Formula; Symmetry; Method; Remark; Result; measured
ZnCN2 (zinc carbodiimide); R-3m, No. 166; r2SCAN+rVV10; -; cell volume per atom 11 Å³ per atom; ZnCN2 (I-42d): volume 13.16 Å³/atom (293 K, diffraction)
TmMoO4Br; P-1, No. 2; r²SCAN; 4f levels left out; "hydrostatic pressure coefficient of the energy gap -18.2 meV/GPa; calculated derivative of the band gap with respect to ln V 1.09 eV; calculated change in the smallest direct energy gap per unit volumetric strain 1.13 eV; bulk modulus under hydrostatic loading 60.0 GPa"; -